Computed values

formula, space group, case, experiment, method, result
InAl₂BN₄, "P-42m, #111", under uniaxial strain of -2% in the [001] direction, -, PBEsol, direction-averaged hole mass m_h (harmonic mean) 0.505 m₀; modulus of rigidity (Hill average) 117.8 GPa; VRH-averaged elastic modulus E 298.9 GPa; stiffness matrix element C11 333.3 GPa; stiffness matrix element C12 155.6 GPa
TlS, "C2, #5", -, TlS (I4/mcm): volume 25.76 Å³/atom (diffraction), r²SCAN, atomic volume 29.5 Å³/atom
α-quartz SiO2, P3121, -0.5% biaxial strain in the (0001) plane, -, PBEsol, out-of-plane strain normal to (0001) 0.109 %
xenotime-type ScAsO₄, -, -, -, r2SCAN+D4, mass density 4.45 g/cc